crystal	space group	system	method	remark	atomic volume [Å³ per atom]	measured
Ti4Rh2N	Fd-3m, #227	-	r2SCAN	-	13.8	-
TlIrS2	P63/mmc, #194	-	PBEsol	-	19.8	-
RbKZnH4	Cmcm, #63	-	r2SCAN	-	18.3	-
Y3Zn8Ga3	Immm	-	r2SCAN	-	17.8	-
Sr2RhIrGe2	Ibam, #72	-	r²SCAN+rVV10	-	24.4	-
Sr2RhN	P4/mmm, #123	-	r²SCAN+rVV10	-	26.8	-
Y2Sc2ZrP3	Ama2, #40	-	r²SCAN+rVV10	-	19.6	-
TlSe-type InGaTe2	I4/mcm, #140	-	r2SCAN	-	30.9	-
C36H34O4	P-1, #2	-	r²SCAN+rVV10	-	8.7	-
V2Mo3	R-3m, #166	-	r2SCAN	-	14.6	-
AgMnO2	C2/m, #12	under biaxial strain of -2% in the (100) plane	PET-OMat-S (machine-learned potential)	not the ground state	12.9	-
α-PbO2-type tin dioxide	Pbcn, #60	-	PBEsol	-	12.0	SnO2 (P42/mnm): volume 11.91 Å³/atom (diffraction)
In3AsS2Se4	Cm, #8	-	BEEF-vdW	-	27.2	-
AuBS2	P21, #4	-	PET-OMAD-S (machine-learned potential)	-	17.5	-
Li3AgCl4	R3m, #160	-	r²SCAN-L	-	21.3	-
Mg5Zn4Sn	P4/mmm, #123	-	r2SCAN	-	18.6	-
germanium ditelluride	I-42d, #122	-	SOGGA	-	30.5	-
Ca2Mg3Ag4	Cmce, #64	-	r2SCAN	-	22.4	-
Ta8NbV5	Pm	-2% uniaxial strain along [100]	r2SCAN	-	16.4	-
PdPt5P	P4/mmm, #123	-	r2SCAN	-	15.2	-
NaNbS2	P63/mmc, #194	-	r2SCAN	-	17.9	volume 17.81 Å³/atom (diffraction)
NiRu2	P-3m1, #164	-	r²SCAN+rVV10	-	12.6	-
hydrogen trititanate	C2/m, #12	-	SCAN	-	11.5	volume 11.31 Å³/atom (300 K, diffraction)
In2S3	R-3c	-1% uniaxial strain along [11-20]	HSE06	-	22.1	unstrained In2S3 (R-3c): volume 21.83 Å³/atom (diffraction)